r2SCAN predicts that CuEuTeO6 in P-31c has a vibrational entropy (50 K) of 11.7 J/(mol K), a vibrational entropy (100 K) of 43.2 J/(mol K), a vibrational entropy (200 K) of 111.6 J/(mol K), a vibrational entropy (298 K) of 171.9 J/(mol K), a vibrational entropy (600 K) of 306.0 J/(mol K) and a vibrational entropy (1000 K) of 414.9 J/(mol K).
r2SCAN gives La2SrO4 in Pnma a vibrational entropy (50 K) of 18.2 J/(mol K), a vibrational entropy (100 K) of 60.2 J/(mol K), a vibrational entropy (200 K) of 137.9 J/(mol K), a vibrational entropy (298 K) of 196.0 J/(mol K), a vibrational entropy (600 K) of 310.1 J/(mol K) and a vibrational entropy (1000 K) of 396.9 J/(mol K).
Experimentally, Na2SO3 (P-3) has a standard entropy of 145.9 J/(mol K) (298.15 K, evaluated compilation). r2SCAN predicts that Na2SO3 in P-3 has a vibrational entropy (50 K) of 11.4 J/(mol K), a vibrational entropy (100 K) of 43.2 J/(mol K), a vibrational entropy (200 K) of 99.6 J/(mol K), a vibrational entropy (298 K) of 142.2 J/(mol K), a vibrational entropy (600 K) of 230.4 J/(mol K) and a vibrational entropy (1000 K) of 302.4 J/(mol K).
r2SCAN+U predicts that Ni3Li2AsO8 in R-3 has a vibrational entropy (50 K) of 6 J/(mol K), a vibrational entropy (100 K) of 28 J/(mol K), a vibrational entropy (200 K) of 105 J/(mol K), a vibrational entropy (298 K) of 189 J/(mol K), a vibrational entropy (600 K) of 389 J/(mol K) and a vibrational entropy (1000 K) of 556 J/(mol K).